Computed values

ZrTa2Mo in Immm, No. 71 / DFT-r2SCAN / density of states at the Fermi level: 0.96 per eV per atom
Y8BSe4S3 in R-3m, No. 166 / DFT-r2SCAN / 4d-projected electron count per Y site in the occupied bands: 2.1 / 2p-projected electron count per B site in the occupied bands: 2.7 / centre of gravity of the occupied B 2p states with respect to the Fermi energy: -1.60 eV / 4p-projected electron count per Se site in the occupied bands: 4.7 / centre of gravity of the occupied Se 4p states with respect to the Fermi energy: -4.68 eV / 3p-projected electron count per S site in the occupied bands: 4.6
BiInO3 (bismuth indate) in Pnma, No. 62, free carriers (electrons) / HSE06 + SOC / thermopower S with 1e+18 carriers/cm³ at room temperature: -544 μV/K / thermopower S with 1e+19 carriers/cm³ at room temperature: -349 μV/K / thermopower S with 1e+20 carriers/cm³ at room temperature: -179 μV/K / thermopower S with 1e+21 carriers/cm³ at room temperature: -72 μV/K
Zr3SnMo8O32 in C2 / r2SCANh / calculated band-gap energy: 3.99 eV
ScHCl in R-3m, No. 166 / HSE06 + SOC / thermoelectric power of the undoped crystal parallel to the a axis at room temperature: -29 μV/K / thermoelectric power of the undoped crystal parallel to the a axis at 600 K: -33 μV/K / thermoelectric power of the undoped crystal parallel to the a axis at 900 K: -32 μV/K
AgCuCdGeSe2S2 in C2, No. 5 / SOGGA / volume per atom: 22.1 A^3/atom
KTlO2 in R-3m, No. 166, F_O, in the growth limit that most favours this defect / r2SCAN with HSE06 band edges (remark: further charges may be stable) / defect formation energy at mid-gap: -0.21 eV
LaSH in P63/mmc, No. 194 / PET-OMat-S (machine-learned potential) (remark: without LO-TO splitting) / ω_max(Γ): 1039 1/cm
CdZnS2 in I-42d, (001) surface, ending in Zn (out of CdZn) over 2 S, from the bulk band edges / DFT-HSE06 / surface electron affinity: 3.79 eV
Au3AsS3 in R3c, No. 161, absolute temperature 300 K / DFT-r2SCAN / frequency below which phonons contribute 50% of κL in 100 nm grains: 33 1/cm / frequency below which phonons contribute 90% of κL in 100 nm grains: 119 1/cm
monoclinic Ba2BiTaO6 / DFT-HSE06 / calculated minimum direct energy gap: 3.60 eV; vs expt.: Ba2BiTaO6 (R-3): band gap 3.2 eV (film, 40 nm, optical absorption)
Sc6In2N in Fm-3m, No. 225, partner: Mg(0001) / r2SCAN+rVV10 / adhesion energy per unit area on Mg(0001) calculated with r2SCAN+rVV10: 1.90 J/m2 / ratio of work of adhesion to work of cohesion for the interface with Mg(0001) (DFT, r2SCAN+rVV10): 1.34 / r2SCAN+rVV10 interfacial energy with Mg(0001): 0.14 J/m2
Ag3Bi in Pmmn, No. 59 / MACE-MPA-0 (machine-learned potential) / min. optical phonon freq. at Γ (imag. as negative): 34.46 1/cm
TiZnGa in P63/mmc / PET-MAD-S 1.6 (machine-learned potential) / GH: 63.87 GPa / polycrystalline Young's modulus (Hill): 158.3 GPa / c11: 199.3 GPa / c12: 60.80 GPa / c13: 66.99 GPa / c33: 134.2 GPa
BaTi2O5 (barium dititanate) in C2/m, No. 12 / DFT-r2SCAN / distance to the convex hull: 8 meV per atom / E_coh: 6.59 eV per atom / volumetric mass density: 5.11 g/cm3; vs expt.: BaTi2O5 (monoclinic, C2): density 5.2 g/cm³ (single crystal)
BaSr4Ca4 in I4/mmm, neutral Ba-on-Sr antisite, 27-atom cell / MS-B86bl / density of states N(E) averaged over approximately EF ± 0.4 eV: 1.200 states/eV per atom